DFT results

Q: What does r2SCAN give for Li2TeS3 (P2_1/c)?
A: The energy of formation is -0.8 eV/atom.

Q: What does HSE06 give for AuGeSb (P213)?
A: The volume is 22 Å³/atom.

Q: What does r²SCAN+U give for TlFeBr2F (P4/mmm)?
A: The electron density of states mass is 0.26 m_e, the effective density of conduction states at 300 K is 3.4e+18 per cm³, the distance to the next conduction band of its spin is 0.20 eV, the hole mass is 0.52 m_e, the hole density of states mass is 0.49 m_e and the effective density of valence states at 300 K is 8.7e+18 per cm³.

Task: estimate the r2SCAN result for La2Ir2Si2C (C2/m).
Answer: field gradient Vzz (C) -3.08 ×10²¹ V/m²

Q: What does r²SCAN+D3(BJ) give for SnGeAs2 (Cm)?
A: The hole mass (harmonic mean over directions) is 0.200 m_e, the highest zone-centre vibration of the computed cell is 276.1 cm⁻¹ and the energy of mixing from GeAs and SnAs in the C2/m structure is 17.10 meV/atom.

Task: estimate the r2SCAN result for MgPd5Te (P4/mmm).
Answer: interband ε2 (0.5 eV) 22, interband ε2 (0.75 eV) 29, interband ε2 (1 eV) 49, interband ε2 (1.25 eV) 68, interband ε2 (1.5 eV) 49 and interband ε2 (2 eV) 20

Task: estimate the r2SCAN result for the Ca-Mg-Rh compound Ca2Mg3Rh2 (C2/m).
Answer: bulk modulus 55 GPa

Q: What does r²SCAN+rVV10 give for Cs2SeS (P2_1/c)?
A: The mean Bader charge (Cs) is 0.78 e, the mean Bader charge (Se) is -0.60 e and the mean Bader charge (S) is -0.95 e.

Task: estimate the r2SCAN result for the Y-Sc-Rh compound Y2ScRh3 (P4/mmm).
Answer: interband ε2 (3 eV) 7.9 and interband ε2 (5 eV) 10

Q: What does r²SCAN+rVV10 give for K3NpPu3S8 (R-3m)?
A: The nearest neighbours (Np–S) is 2.71 Å, the nearest neighbours (Pu–S) is 2.80 Å and the nearest neighbours (K–S) is 3.20 Å.

Task: estimate the r²SCAN+U result for Ba2Mo3O10 (barium molybdenum oxide) (C2/m).
Answer: energy above hull 90 meV/atom and density 5.88 g/cm³

Q: What does r2SCAN give for Sr3CoN3 (P63/m)?
A: The field gradient Vzz (Sr) is 10.1 ×10²¹ V/m², the field gradient's asymmetry (Sr) is 0.05, the quadrupole coupling size (Sr) is 74.7 MHz, the highest NQR line (Sr) is 12.4 MHz, the field gradient Vzz (Co) is 9.82 ×10²¹ V/m² and the field gradient's asymmetry (Co) is 0.05.

Task: estimate the HSE06 with spin–orbit coupling result for p-type conduction in tetragonal strontium acetylide (I4/mmm).
Answer: Seebeck coefficient at 900 K (doping 1e+18 per cm³) 851 μV/K, Seebeck coefficient at 900 K (doping 1e+19 per cm³) 653 μV/K, Seebeck coefficient at 900 K (doping 1e+20 per cm³) 455 μV/K and Seebeck coefficient at 900 K (doping 1e+21 per cm³) 261 μV/K

Q: What does r2SCAN give for the Sr-Pd-Zn compound Sr3Pd2Zn4 (C2/m)?
A: The volume is 24 Å³/atom.

Q: What does r2SCAN give for the (001) surface of Li2SnF6 (P42/mnm) (ending in LiF2 over SnF2)?
A: The surface energy is 0.3 J/m2.

Q: What does r2SCAN give for the Sc-Co-Cu compound Sc3CoCu2 (Cmmm)?
A: The elastic constant (C11) is 162 GPa, the elastic constant (C12) is 61.1 GPa, the elastic constant (C13) is 65.8 GPa, the elastic constant (C22) is 159 GPa, the elastic constant (C23) is 64.9 GPa and the elastic constant (C33) is 153 GPa.

Task: estimate the PBEsol result for moganite (silicon(IV) oxide) (+0.5% equibiaxial strain in (010)).
Answer: lowest optical phonon at the zone centre (negative if imaginary) 55.34 cm⁻¹, mean electronic relative permittivity 2.449 and long-wavelength refractive index (mean over directions) 1.565
Experimentally, unstrained SiO2 (amorphous) has a refractive index of 1.46 (infrared). Experimentally, unstrained SiO2 (phase not stated) has an electronic permittivity of 2.3 (square of refractive index).

Q: What does HSE06 give for a (10-10)-oriented surface of Sr-Pd-Ga compound SrPd2Ga (P6_3/mmc) (thickness t = 3.8 Å)?
A: The density of states within about 0.2 eV of the Fermi level is 0.469 states/eV per atom.

Q: What does r2SCAN give for the Fe-Pt-Cu compound Fe4Pt5Cu (P4/mmm)?
A: The mean interband ε2 from 800 to 2500 nm is 23.

Task: estimate the r²SCAN+U result for Tb3CuO6 (P-1).
Answer: shear modulus 65 GPa and Young's modulus 171 GPa

Q: What does r²SCAN+rVV10 shifted to the HSE06 gap give for SrY2S4 (strontium yttrium sulfide) (Cmcm)?
A: The refractive index at long wavelengths is 2.33, the electronic permittivity is 5.44, the refractive index at 589 nm is 2.46, the birefringence at long wavelengths is 0.028, the birefringence at 589 nm is 0.044 and the onset of direct absorption at 1 per μm is 2.88 eV.

Q: What does PBEsol give for CdAlF6 (cadmium aluminum fluoride) (R-3m) (fixed CdTlF6 cell)?
A: The density of states within about 0.2 eV of the Fermi level is 1.794 states/eV per atom.

Q: What does r²SCAN with HSE06's shift give for melt-quenched amorphous germanium-arsenic-tellurium (33 at.% Ge, 8 at.% As and 59 at.% Te) (remark: a learned potential made the glass)?
A: The refractive index at 1550 nm is 4.259.

Task: estimate the r2SCAN result for a neutral missing tin atom in Sc-Fe-Sn compound ScFe6Sn6 (P6/mmm) (2e site (0, 0, 0.33), under Sn-rich conditions) (remark: ends as Sc on Sn's site beside a vacancy of Sc).
Answer: unrelaxed formation energy 2.30 eV and change of net moment 1.2 μB

Q: What does r2SCAN give for monoclinic thulium orthoniobate (300 K)?
A: The frequency below which heat is carried in 100 nm grains (50%) is 85 cm-1 and the frequency below which heat is carried in 100 nm grains (90%) is 366 cm-1.

Q: What does r²SCAN+rVV10 and r²SCAN give for ScSb3S6 (P21/m)?
A: The strongest infrared line is 180 cm-1, the strongest infrared line's intensity is 1641 km/mol, the total infrared intensity is 6548 km/mol and the highest polar longitudinal frequency is 369 cm-1.

Task: estimate the r2SCAN result for wurtzite mercury(II) sulfide.
Answer: bulk modulus 58 GPa
As measured, HgS (P3221) has a bulk modulus of 19.4 GPa (powder, high-pressure X-ray diffraction to 20 GPa).

Task: estimate the r2SCAN result for Ba4Ti2IrO10 (barium titanium iridium oxide) (Cmce).
Answer: log moment slope with log volume 0.03 and hydrostatic bulk modulus 103 GPa

Task: estimate the r²SCAN+rVV10 result for PbSnO3 (C2/m) (+1.5% biaxial strain in the (001) plane) (remark: doubtful: the k-points may have missed a band edge, or a crossing of bands).
Answer: calculated band gap 2.4 eV
When unstrained PbSnO3 (Fd-3m) is measured, the band gap is 2.8 eV (powder, UV-vis diffuse reflectance).

Q: What does r²SCAN+U give for CsCuAsO4 (C2/m)?
A: The volume is 18 Å³/atom.

Q: What does r2SCAN give for RbLiBeH4 (rubidium lithium beryllium hydride) (P2_1/m)?
A: The electron density of states mass is 2.8 m_e, the effective density of conduction states at 300 K is 1.2e+20 per cm³, the distance to the next conduction band is 0.40 eV, the hole mass is 3.6 m_e, the hole density of states mass is 10 m_e and the effective density of valence states at 300 K is 8.3e+20 per cm³.

Q: What does r²SCAN+rVV10 give for a Lu (0001)/Hf (10-11) stack?
A: The work of separation is 3.21 J/m², the shortest distance across is 3.01 Å and the contact potential is -0.36 eV.